{"compound": "Ni6B2P", "space_group": "Immm, #71", "method": "r2SCAN", "formation energy relative to the convex hull [meV per atom]": 72, "E_coh per atom [eV/atom]": 5.16, "electronic density of states at the Fermi level N(EF) [per eV per atom]": 0.47, "band value of the electronic specific heat coefficient [mJ/(mol K²)]": 10.08, "density [g/cm³]": 8.04}
{"compound": "Cu9Au2Zn", "space_group": "P4/mmm, #123", "method": "r2SCAN", "formation energy relative to the convex hull [meV per atom]": 9, "E_coh per atom [eV/atom]": 3.66, "electronic density of states at the Fermi level N(EF) [per eV per atom]": 0.28, "band value of the electronic specific heat coefficient [mJ/(mol K²)]": 8.0, "density [g/cm³]": 11.26, "heat of formation with spin-orbit effects included [eV/atom]": -0.054}
{"compound": "Fe3Al2", "space_group": "Fdd2, #43", "system": "(100) slab, 6.4 Å film", "method": "PBEsol+DMFT", "remark": "doubtful: the cells may differ in a second way, such as a distortion that only some of them made, so their differences needn't come from the stated change", "Sommerfeld coefficient γ [mJ/(mol K²)]": 87.05}
{"compound": "TiIrP", "space_group": "P2_1/m, #11", "method": "r2SCAN", "formation energy relative to the convex hull [meV per atom]": 23, "E_coh per atom [eV/atom]": 6.17, "electronic density of states at the Fermi level N(EF) [per eV per atom]": 0.35, "band value of the electronic specific heat coefficient [mJ/(mol K²)]": 2.49, "density [g/cm³]": 10.79, "heat of formation with spin-orbit effects included [eV/atom]": -1.096}
{"compound": "RbAu3Sn4", "space_group": "P4/mmm", "method": "a learned potential, harmonic, on a structure that the potential relaxed and DFT didn't", "upper-to-lower edge frequency ratio of the lowest phonon band gap (machine-learning potential, 1 if no gap)": 1, "zero-point energy from a machine-learned potential [meV per atom]": 16.8, "MLIP vibrational entropy S_vib at 298 K [J/(mol K)]": 388.8}
{"compound": "YZrNi2Al", "space_group": "Imm2, #44", "method": "PBEsol+DMFT", "Sommerfeld coefficient γ [mJ/(mol K²)]": 16.335}
{"compound": "Lu2CuN3", "space_group": "Immm", "system": "on the lattice of La2CuN3", "method": "PBEsol+DMFT", "Sommerfeld coefficient γ [mJ/(mol K²)]": 7.038}
{"compound": "AgAuIn2Se4", "space_group": "I-42m, #121", "method": "r²SCAN+rVV10", "formation energy relative to the convex hull [meV per atom]": 68, "E_coh per atom [eV/atom]": 3.29, "electronic density of states at the Fermi level N(EF) [per eV per atom]": 0.007, "band value of the electronic specific heat coefficient [mJ/(mol K²)]": 0.128, "density [g/cm³]": 6.45, "heat of formation with spin-orbit effects included [eV/atom]": -0.400}
{"compound": "Ni8Zn2As", "space_group": "Immm, #71", "method": "r2SCAN", "formation energy relative to the convex hull [meV per atom]": 88, "E_coh per atom [eV/atom]": 3.99, "electronic density of states at the Fermi level N(EF) [per eV per atom]": 0.75, "band value of the electronic specific heat coefficient [mJ/(mol K²)]": 19.4, "density [g/cm³]": 8.80}
{"compound": "fluorite-type cobalt disilicide (CoSi2)", "space_group": "Fm-3m, #225", "method": "r2SCAN", "isobaric heat capacity at 300 K [J/(mol K)]": 64.8, "specific heat c at T = 300 K [J/(g K)]": 0.562, "electronic specific heat Cel [J/(mol K)]": 0.6, "observed": "heat capacity 65.47 J/(mol K) (298.15 K)"}
{"compound": "VNi5", "space_group": "Cmmm, #65", "method": "r2SCAN", "formation energy relative to the convex hull [meV per atom]": 23, "E_coh per atom [eV/atom]": 4.78, "electronic density of states at the Fermi level N(EF) [per eV per atom]": 1.06, "band value of the electronic specific heat coefficient [mJ/(mol K²)]": 15.06, "density [g/cm³]": 8.90}
{"compound": "FeHf4S8", "space_group": "C2/m, #12", "method": "r2SCAN", "formation energy relative to the convex hull [meV per atom]": 58, "E_coh per atom [eV/atom]": 5.74, "electronic density of states at the Fermi level N(EF) [per eV per atom]": 0.31, "band value of the electronic specific heat coefficient [mJ/(mol K²)]": 9.5, "density [g/cm³]": 6.45, "heat of formation with spin-orbit effects included [eV/atom]": -1.604}
{"compound": "PbSO3", "space_group": "P21/m", "method": "r2SCAN", "entropy of lattice vibrations at 50 K [J/(mol K)]": 21.5, "entropy of lattice vibrations at 100 K [J/(mol K)]": 53.0, "entropy of lattice vibrations at 200 K [J/(mol K)]": 100.5, "entropy of lattice vibrations at 298 K [J/(mol K)]": 135.5, "entropy of lattice vibrations at 600 K [J/(mol K)]": 208.0, "entropy of lattice vibrations at 1000 K [J/(mol K)]": 268.0}
{"compound": "AlTeSe4", "space_group": "P2/m, #10", "method": "r²SCAN+rVV10", "formation energy relative to the convex hull [meV per atom]": 80, "E_coh per atom [eV/atom]": 3.18, "electronic density of states at the Fermi level N(EF) [per eV per atom]": 0.30, "band value of the electronic specific heat coefficient [mJ/(mol K²)]": 4.20, "density [g/cm³]": 5.25, "heat of formation with spin-orbit effects included [eV/atom]": -0.336}
{"compound": "Co5Zn", "space_group": "C2/m, #12", "method": "r2SCAN", "formation energy relative to the convex hull [meV per atom]": 48, "E_coh per atom [eV/atom]": 4.15, "electronic density of states at the Fermi level N(EF) [per eV per atom]": 0.60, "band value of the electronic specific heat coefficient [mJ/(mol K²)]": 8.52, "density [g/cm³]": 8.90}
{"compound": "LaPdCu", "space_group": "C2/m", "method": "r2SCAN", "formation energy relative to the convex hull [meV per atom]": 35, "E_coh per atom [eV/atom]": 4.52, "electronic density of states at the Fermi level N(EF) [per eV per atom]": 0.60, "band value of the electronic specific heat coefficient [mJ/(mol K²)]": 4.26, "density [g/cm³]": 8.15}
{"compound": "Cr4AuGaC2", "space_group": "P-6m2", "method": "r2SCAN", "formation energy relative to the convex hull [meV per atom]": 48, "E_coh per atom [eV/atom]": 4.47, "electronic density of states at the Fermi level N(EF) [per eV per atom]": 0.42, "band value of the electronic specific heat coefficient [mJ/(mol K²)]": 7.84, "density [g/cm³]": 8.49, "heat of formation with spin-orbit effects included [eV/atom]": -0.048}
{"compound": "HfNiRuZn", "space_group": "Pmmm", "method": "r2SCAN", "formation energy relative to the convex hull [meV per atom]": 94, "E_coh per atom [eV/atom]": 5.16, "electronic density of states at the Fermi level N(EF) [per eV per atom]": 0.17, "band value of the electronic specific heat coefficient [mJ/(mol K²)]": 1.64, "density [g/cm³]": 11.74, "heat of formation with spin-orbit effects included [eV/atom]": -0.469}
{"compound": "Ir5Rh4", "space_group": "I4/mmm, #139", "system": "(100) slab, 4.0 Å film", "method": "PBEsol+DMFT", "Sommerfeld coefficient γ [mJ/(mol K²)]": 44.091}
{"compound": "CaRh2P2", "space_group": "P-3m1", "method": "r2SCAN", "formation energy relative to the convex hull [meV per atom]": 49, "E_coh per atom [eV/atom]": 5.00, "electronic density of states at the Fermi level N(EF) [per eV per atom]": 0.53, "band value of the electronic specific heat coefficient [mJ/(mol K²)]": 6.25, "density [g/cm³]": 5.81, "observed": "CaRh2P2 (I4/mmm): Sommerfeld coefficient 10.7 mJ/(mol K²) (by heat capacity, on single crystals)"}
{"compound": "ordered Mg0.75Cd0.25O", "space_group": "Cmmm, #65", "method": "r2SCAN", "isochoric heat capacity CV at T = 50 K [J/(mol K)]": 3.2, "isochoric heat capacity CV at T = 100 K [J/(mol K)]": 13.4, "isochoric heat capacity CV at T = 200 K [J/(mol K)]": 31.2, "isochoric heat capacity CV at T = 298 K [J/(mol K)]": 39.6, "isochoric heat capacity CV at T = 600 K [J/(mol K)]": 47.0, "isochoric heat capacity CV at T = 1000 K [J/(mol K)]": 48.8}
{"compound": "V4NiGa", "space_group": "Cmmm, #65", "method": "PBEsol+DMFT", "Sommerfeld coefficient γ [mJ/(mol K²)]": 12.672}
{"compound": "La6PdCu", "space_group": "I4/mmm", "method": "r2SCAN", "formation energy relative to the convex hull [meV per atom]": 41, "E_coh per atom [eV/atom]": 4.17, "electronic density of states at the Fermi level N(EF) [per eV per atom]": 1.04, "band value of the electronic specific heat coefficient [mJ/(mol K²)]": 19.60, "density [g/cm³]": 6.67}
{"compound": "HoPt2In", "space_group": "P63/mmc", "method": "r2SCAN", "isochoric heat capacity CV at T = 50 K [J/(mol K)]": 52.0, "isochoric heat capacity CV at T = 100 K [J/(mol K)]": 82.0, "isochoric heat capacity CV at T = 200 K [J/(mol K)]": 94.8, "isochoric heat capacity CV at T = 298 K [J/(mol K)]": 97.2, "isochoric heat capacity CV at T = 600 K [J/(mol K)]": 99.2, "isochoric heat capacity CV at T = 1000 K [J/(mol K)]": 99.6}
{"compound": "SnTaO3", "space_group": "C2, #5", "method": "r2SCAN", "isochoric heat capacity CV at T = 50 K [J/(mol K)]": 25.5, "isochoric heat capacity CV at T = 100 K [J/(mol K)]": 49.5, "isochoric heat capacity CV at T = 200 K [J/(mol K)]": 80.0, "isochoric heat capacity CV at T = 298 K [J/(mol K)]": 97.5, "isochoric heat capacity CV at T = 600 K [J/(mol K)]": 116.0, "isochoric heat capacity CV at T = 1000 K [J/(mol K)]": 121.5}
{"compound": "Sc2TaNbGe2", "system": "(001) thin film, about 15 Å thick", "method": "PBEsol+DMFT", "Sommerfeld coefficient γ [mJ/(mol K²)]": 19.758}
{"compound": "Ca7Mg6Si14", "space_group": "P6/mmm, #191", "method": "r2SCAN", "formation energy relative to the convex hull [meV per atom]": 51, "E_coh per atom [eV/atom]": 3.69, "electronic density of states at the Fermi level N(EF) [per eV per atom]": 0.14, "band value of the electronic specific heat coefficient [mJ/(mol K²)]": 9.2, "density [g/cm³]": 2.24}
{"compound": "TiPdPb", "space_group": "F-43m, #216", "method": "PBEsol", "softest optical mode frequency at q = 0 (negative if unstable) [cm^-1]": 165.2, "mean linear expansion coefficient α at 300 K [ppm/°C]": 9.161, "Grüneisen parameter at 300 K": 1.702, "heat capacity at 300 K under constant pressure [J/(mol K)]": 72.21, "third-law entropy at 298.15 K [J/(mol K)]": 108.81, "signed birefringence (nε − nω)": 0.000}
{"compound": "Sr3Ca2Al5Sn", "space_group": "P-6m2, #187", "method": "r2SCAN", "formation energy relative to the convex hull [meV per atom]": 61, "E_coh per atom [eV/atom]": 3.19, "electronic density of states at the Fermi level N(EF) [per eV per atom]": 0.37, "band value of the electronic specific heat coefficient [mJ/(mol K²)]": 9.6, "density [g/cm³]": 3.26, "heat of formation with spin-orbit effects included [eV/atom]": -0.392}
{"compound": "Zr7Ta", "space_group": "Fm-3m", "method": "r2SCAN", "formation energy relative to the convex hull [meV per atom]": 137, "E_coh per atom [eV/atom]": 5.84, "electronic density of states at the Fermi level N(EF) [per eV per atom]": 1.33, "band value of the electronic specific heat coefficient [mJ/(mol K²)]": 25.20, "density [g/cm³]": 7.56, "heat of formation with spin-orbit effects included [eV/atom]": 0.134}
{"compound": "Ti2ZnN", "space_group": "R-3m, #166", "method": "PBEsol+DMFT", "Sommerfeld coefficient γ [mJ/(mol K²)]": 8.484}
{"compound": "TaPd2Pt", "space_group": "I4/mmm, #139", "method": "r2SCAN", "formation energy relative to the convex hull [meV per atom]": 26, "E_coh per atom [eV/atom]": 6.05, "electronic density of states at the Fermi level N(EF) [per eV per atom]": 0.37, "band value of the electronic specific heat coefficient [mJ/(mol K²)]": 3.48, "density [g/cm³]": 15.94, "heat of formation with spin-orbit effects included [eV/atom]": -0.579}